CsCl-type CoSc | r2SCAN | volume: 15.4 Å³/atom; vs measured: volume = 15.55 Å³/atom (diffraction)
r-BN (R3m, #160), gap: HSE06, wavelength: 589, thickness: 500 | r²SCAN with independent particles and HSE06's gap, where absorption reaches 1 per μm (remark: by direct transitions alone, 0.55 eV above the indirect gap) | photon energy at which absorption reaches 1 per μm: 6.10 eV
KCuMnS2 (P42/mmc) | r2SCAN | net moment: 0.00 μB/atom
Ca3BaTe4 (R-3m, #166) | r²SCAN+rVV10 | volume: 34.6 Å³/atom
Co2MnTiH (Immm, #71) | r2SCAN | energy of formation: -0.32 eV/atom
Ti3La2SrO10 (Cmcm, #63) | r2SCAN | density: 5.40 g/cm³ | energy above competing phases: 15 meV/atom | cohesive energy: 6.82 eV/atom
CdCu4SeI4 (I-4m2, #119) | HSE06+D3 | energy of formation: -0.33 eV/atom
MgCa3S4 (Pm-3m, #221) | PBEsol | transverse speed of sound in a polycrystal: 4.037 km/s | elastic Debye temperature: 480.0 K
CdPb2S3 (P-3m1, #164) | PBEsol | energy of formation: -0.53 eV/atom
ZnLa6GeC2 (P4/mmm, #123) | SevenNet-l3i5 (machine-learned potential) (remark: without LO-TO splitting) | top optical phonon: 356 cm-1
Ni (Fm-3m) | PBE | elastic constant C11: 273.5 GPa | elastic constant C12: 155.0 GPa | elastic constant C44: 130.0 GPa; vs measured: C11 = 250 GPa (rounded values), C12 = 147.3 GPa (cubic, single crystal, 298 K), C44 = 124.7 GPa (cubic, single crystal, 298 K)
Sn4Cd4Sr (P4/mmm, #123), element: Sr | a learned potential, harmonic, on a structure that the potential relaxed and DFT didn't | lowest optical phonon at Γ (negative if imaginary) by a learned potential: -19 cm⁻¹ | highest phonon at Γ without the LO shift by a learned potential: 149 cm⁻¹ | lowest phonon among the waves that double the cell (negative if imaginary) by a learned potential: -14 cm⁻¹ | most imaginary phonon (negative, or 0 if there is none) by a learned potential: -19 cm⁻¹ | top of the phonon spectrum by a learned potential: 171 cm⁻¹
Th2ScB6C3 (P6/mmm) | r2SCAN | share of sunlight that a flat surface absorbs: 49 % | plasmonic quality −ε1/ε2 at 633 nm: 0.00 | reflectance at 633 nm: 41 % | transmittance of daylight through a film 10 nm thick: 38 % | contrast of the reflectance between polarisations at 633 nm: 14 points
RuO2 (P4_2/mnm, #136), (001) in-plane biaxial strain of +3% | LDA | density of states within about 0.2 eV of the Fermi level: 0.761 states/eV per atom | energy relative to the unstrained cell: 22.13 meV/atom | mean in-plane stress, positive in tension: 11.16 GPa
AgCrK2Br6 (Fm-3m, #225) | revPBE | largest spin moment on one atom: 3.095 μB
half-Heusler LiZnAs (F-43m) | r2SCAN | energy of formation: -0.64 eV/atom
Li3SbS4 (Cc, #9) | a learned potential, which relaxed it where DFT didn't | volume, as a learned potential alone relaxes it: 21.48 Å³ per atom | formation energy, as a learned potential alone relaxes it: -0.986 eV per atom | energy above rivals, as a learned potential alone relaxes it: 37 meV per atom
Bi2LuO4Cl (P4/mmm, #123) | PET-OMAD-S (machine-learned potential) | shear modulus (Hill average): 46.28 GPa | Young's modulus (Hill average): 114.3 GPa | elastic constant C11: 174.7 GPa | elastic constant C12: 72.96 GPa | elastic constant C13: 21.96 GPa | elastic constant C33: 103.2 GPa
CrNa2O2 (P2_1/m, #11) | r2SCAN | density: 3.17 g/cm³ | energy above competing phases: 122 meV/atom | cohesive energy: 3.97 eV/atom | states at Fermi level: 0.09 per eV per atom
B4As3N (P-43m) | PBEsol | volume: 11.4 Å³/atom
Sn2K2Se5 (C2/c, #15) | HSE06@PBE | calculated band gap: 1.57 eV
Al3Pd2NiHf3 (P-62m, #189) | r2SCAN | shear modulus: 77 GPa | Young's modulus: 198 GPa
ScAl2N3 (P3m1), +2% uniaxial strain along [0001] | PBE+D2 (remark: doubtful) | hole mass (harmonic mean over directions): 1.037 m_e
GeC (P3m1, #156) | PET-MAD-S 1.6+D3(BJ) (machine-learned potential) | shear modulus (Hill average): 150.7 GPa | Young's modulus (Hill average): 355.1 GPa | elastic constant C11: 408.5 GPa | elastic constant C12: 92.02 GPa | elastic constant C13: 52.03 GPa | elastic constant C33: 446.4 GPa